Calculated properties

| formula | symmetry | system | functional | remark | computed band gap [eV] | experiment |
|---|---|---|---|---|---|---|
| Br1 Ca1 Ga1 O2 | No. 12 | - | HSE | - | 4.8 | - |
| bismuth gallium selenide BiGaSe3 | No. 40 | - | HSE06+D3 | - | 1.9 | - |
| Ge2 S1 Se1 | No. 122 | - | TASK | - | 0.0 | Ge2 S1 Se1 (alloy, Pnma): band gap = 1.38 eV (polarised absorption and photoreflectance) |
| Y-Nb-Cu compound Y2NbCu6 | No. 191 | - | HSE | - | 0.0 | - |
| Ge1 Pb3 S1 Te3 | No. 160 | - | HSE | - | 0.7 | - |
| Mo2GaC MAX phase | No. 194 | ε_biax = +2% in the (0001) plane | HSEsol | - | 0.0 | unstrained Mo2GaC (MAX phase, P63/mmc): band gap = 0 eV (a metal, no gap) |
| thulium zirconium oxide Tm2ZrO5 | No. 63 | - | r2SCAN0 | 4f levels left out | 6.9 | - |
| lanthanum manganese sulfide La3MnS6 | No. 36 | - | r2SCAN+rVV10 | - | 0.0 | - |